According to r²SCAN, CsAgSiO3 (C2/m) has a theoretical min. direct gap of 2.69 eV.
According to r2SCAN+D3(BJ), SrHfO3 (Cmcm) (+3% biaxial strain in the (010) plane, other dimensions held) has an ε_∞ (isotropic average) of 4.068 and a directionally averaged long-wavelength refractive index of 2.017.
At the PBEsol level, Y2CuAgSe4 (#6) (remark: doubtful) shows a static dielectric constant κ of 17.0.
According to r²SCAN, CaScS2F (P4/nmm) (at 300 K) has a size of cubic forces relative to harmonic forces in per cent for classical thermal motion of 19, a percentage share of four-phonon interactions in the scattering of heat-conducting phonons of 10 and a Wigner coherence term as a percentage of total κ_L of 4.
At the r2SCAN+rVV10 level, AcMgGeBr (#166) shows an energy above the hull (EAH) of 1 meV per atom, a cohesive energy of the solid of 4.04 eV/atom, a mass density of 5.48 g cm⁻³ and an energy of formation including the spin-orbit interaction of -1.235 eV/atom.
According to mBEEF, neutral interstitial Pd (Pd_i) in Hf2PdNi3Al2 (#156) (32-atom cell) has a N(E) within ~0.4 eV of E_F of 0.536 states/eV per atom.
At the PBEsol+DMFT level, Fe6ZnGe (#123) shows a maximum PM-phase persistent d-shell moment of 1.862 μ_B and a highest instantaneous on-site magnetic moment of the d electrons of 2.354 μ_B.
According to r²SCAN, AgCuScF6 (#15) (at 300 K) has a lattice thermal conductivity κ_L of 1.0 W/(m·K), a phonon thermal conductivity of the isotopically pure crystal of 1.0 W/(m·K), a lattice thermal conductivity including grain-boundary scattering (100 nm grains) of 0.99 W/(m·K), a phonon thermal diffusivity of 0.42 mm²/s, a heat capacity at constant volume (C_v) of 2.50 MJ/(m³ K) and a heat-capacity-weighted mean anharmonic linewidth relative to frequency (%) of 6.8.
According to r²SCAN, Ca2MnAs2 (#36) has a compression modulus of 51 GPa.
At the r2SCAN+rVV10 level, Cs6H5Br (#12) shows a m_h* at 2° from [101] of 1.4 m_0, an effective hole mass m_h parallel to [10−1] of 1.8 m_0 and a m_h* along b of 2.9 m_0.
According to r2SCAN with HSE06 band edges, O-site N (NO) in Nb2O2(SO4)3 (#33) (site 4a at 0.21 0.47 0.04) (remark: further charges may be stable) has a FWHM at 300 K of the luminescence from electron capture by a centre of charge 0 of 0.80 eV.
Experiment gives CuMnO2 (P-1) an ordered moment of 3.05 μB (triclinic, magnetically ordered, powder, for Mn, earlier neutron diffraction). At the r²SCAN level, CuMnO2 (P-1) shows a Voigt–Reuss–Hill shear modulus of 43.92 GPa, a Young's modulus (Voigt–Reuss–Hill average) of 118.5 GPa, a maximum local spin moment of 3.700 μ_B, a ν_H of 0.349, a longitudinal sound velocity v_l (polycrystalline) of 5.900 km s⁻¹ and a transverse sound velocity v_t of the polycrystalline aggregate of 2.840 km s⁻¹.
According to r²SCAN, Ba2EuB6O12 (R-3) has a number of 5p electrons per barium atom in filled states of 5.9, a mean energy of the filled barium 5p states measured from the valence band edge of -15.10 eV, a number of 5d electrons per europium atom in filled states of 0.7, a mean energy of the filled europium 5d states measured from the valence band edge of -7.29 eV, a number of 4f electrons per europium atom in filled states of 7.0 and a mean energy of the filled europium 4f states measured from the valence band edge of -0.08 eV.
At the r2SCAN+SOC level, electrons in Cu2C3S3 (#2) (remark: The undoped crystal's own electrons and holes change the coefficient by 10 μV/K or more up to 10²¹ per cm³ at 300 K, up to 10²¹ at 600 K and up to 10²¹ at 900 K, and the second set's often at heavier doping and lower temperature too. Those values hang on the overlap, and on giving electrons and holes the same relaxation time. r2SCAN can close a real gap. HSE06 gives these bands no gap) shows a Seebeck coefficient S at T = 900 K and doping concentration 1e+18 cm⁻³ of -35 uV/K, a Seebeck coefficient S at T = 900 K and doping concentration 1e+19 cm⁻³ of -36 uV/K, a Seebeck coefficient S at T = 900 K and doping concentration 1e+20 cm⁻³ of -36 uV/K and a Seebeck coefficient S at T = 900 K and doping concentration 1e+21 cm⁻³ of -37 uV/K.
At the r²SCAN level, ScHf3N5 (#8) (no spin) shows a formation energy of -1.93 eV/atom.
According to r2SCAN+rVV10, TlPrP2S7 (#14) has a formation energy of -0.90 eV/atom.
At the r2SCAN+rVV10 shifted to the HSE06 gap level, C14H10O4Sn (P-1) shows an index of refraction at 589 nm along a principal axis tilted 5° from b of 2.06, a refractive index at 589 nm nearly parallel to a* of 2.12 and a refractive index approximately perpendicular to (001) at a wavelength of 589 nm of 2.23.
According to HSE06, SrZnV2O7 (#14) has an electronic contribution to the dielectric constant of 3.62, a refractive index (RI) of 1.90, a n_max − n_min of 0.059, a sub-bandgap reflectance of 0.097 and an electronic polarisability of 16.4 Å³ per formula unit.
According to r2SCAN with HSE06 band edges, a Mg-on-La antisite defect (MgLa) in double perovskite La2MgGeO6 (in the growth that favours it most) (remark: further charges may be stable) has a formation energy (E_F = E_g/2) of 0.79 eV.
At the r²SCAN level, FeCoRh2 (#119) shows a D(E_F) of 0.70 per eV per atom.
At the PET-OMat-S (machine-learned potential) level, TaCo2Ni (P4/mmm) shows an elastic constant C44 of 151.7 GPa, a ν_H of 0.278, a longitudinal sound velocity v_l (polycrystalline) of 5.534 km s⁻¹, a transverse sound velocity v_t of the polycrystalline aggregate of 3.070 km s⁻¹ and a Debye temperature Θ_D from the average sound velocity of 443.3 K.
At the r2SCAN+rVV10 level, rhombohedral perovskite CsGeBr3 shows a second-order elastic constant C11 of 29.1 GPa, a second-order elastic constant C12 of 7.7 GPa, a second-order elastic constant C13 of 9.5 GPa, a second-order elastic constant C33 of 20.5 GPa, a second-order elastic constant C44 of 12.4 GPa and a second-order elastic constant C14 of 4.2 GPa.
At the r2SCAN+rVV10 level, FeRuCo16 (#12) shows a N(E) within ~0.4 eV of E_F of 0.734 states/eV per atom, a spin polarization ratio near the Fermi energy of -60.39 % and a maximum local spin moment of 2.987 μ_B.
At the r²SCAN level, SrGaAlS4 (P4/nbm) shows a theoretical min. direct gap of 3.43 eV.